DFT results

Within PET-OMAD-S (machine-learned potential), TiPt6Pd [P4/mmm] (at a pressure of 15 GPa) is found to have a lowest zone-centre optic mode frequency (negative when imaginary) of 97.98 1/cm.
Within rVV10, HfSe2Br2 [C2/m] is found to have a lowest zone-centre optic mode frequency (negative when imaginary) of 51.57 1/cm.
Within PET-OMAD-S (machine-learned potential), Ba2Sc2AsP [Imma] is found to have a lowest zone-centre optic mode frequency (negative when imaginary) of 48.63 1/cm.
Within HSE12, VNb3 [P4/mmm] is found to have a lowest zone-centre optic mode frequency (negative when imaginary) of 129.2 1/cm.
TiAu4 [I4/m] (uniaxial strain ε = -0.75% along [100]) was studied in PBEsol, where its lowest zone-centre optic mode frequency (negative when imaginary) equals 73.12 1/cm.
Within PBEsol, BaCaCdSe3 [Cmcm] is found to have a lowest zone-centre optic mode frequency (negative when imaginary) of 31.29 1/cm, a mean clamped-ion dielectric constant of 6.442 and a zero-frequency electronic refractive index (directional average) of 2.538.
CdY2Ag [Fm-3m] was studied in LDA, where its lowest zone-centre optic mode frequency (negative when imaginary) equals 65.66 1/cm.
Within r2SCAN, B2 RuAl [Pm-3m] (uniaxial strain ε = -4.5% along [111]) is found to have a lowest zone-centre optic mode frequency (negative when imaginary) of 309.4 1/cm, a phonon-limited basal-plane resistivity at 300 K of 6.994 μΩ·cm, a phonon-limited resistivity along the c axis at 300 K of 6.483 μΩ·cm, an electron-phonon coupling constant λ of 0.389 and a conduction-electron mean free path at 300 K of 8.797 nm. As measured, unstrained RuAl (Pm-3m) has a resistivity of 14.3 μΩ cm (polycrystal, 300 K, van der Pauw).
Within PBEsol, NaInS2 [P-3m1] is found to have a lowest zone-centre optic mode frequency (negative when imaginary) of 105.5 1/cm, a direction-averaged lattice contribution to the thermal conductivity at 300 K of 3.107 W/mK, a lattice contribution to the thermal conductivity normal to the c axis at 300 K of 3.617 W/mK, a phonon thermal conductivity along the c-axis at 300 K of 2.087 W/mK and a lattice thermal conductivity (κxx + κyy + κzz)/3 at 300 K with one isotope per element of 3.110 W/mK.
Within HSE06, Rb2PtSe2 [Immm] ((100)-plane biaxial strain: +2.4%) is found to have a lowest zone-centre optic mode frequency (negative when imaginary) of 44.48 1/cm.
Within r2SCAN+D3(BJ)-ATM, Ca3ZnO4 [Cmmm] (uniaxial strain ε = -2.4% along [001]) is found to have a lowest zone-centre optic mode frequency (negative when imaginary) of -65.86 1/cm, a mean clamped-ion dielectric constant of 3.857 and a zero-frequency electronic refractive index (directional average) of 1.964.
Ga2AlAsSb2 [I-4m2] was studied in PET-OMat-S (machine-learned potential), where its lowest zone-centre optic mode frequency (negative when imaginary) equals 29.66 1/cm.
Within r2SCAN, SrCaAg4S4 [C2/m] is found to have a lowest zone-centre optic mode frequency (negative when imaginary) of 40.45 1/cm.
Sn3Ge2S10 [P-3m1] (-1.6% biaxial strain in the (0001) plane) was studied in rVV10, where its lowest zone-centre optic mode frequency (negative when imaginary) equals 15.90 1/cm.
Within r2SCAN, MgCdSSe [P63mc] is found to have a lowest zone-centre optic mode frequency (negative when imaginary) of 30.64 1/cm.
Within PET-OMat-S (machine-learned potential), TaNb5As6 [Amm2] is found to have a lowest zone-centre optic mode frequency (negative when imaginary) of 87.19 1/cm.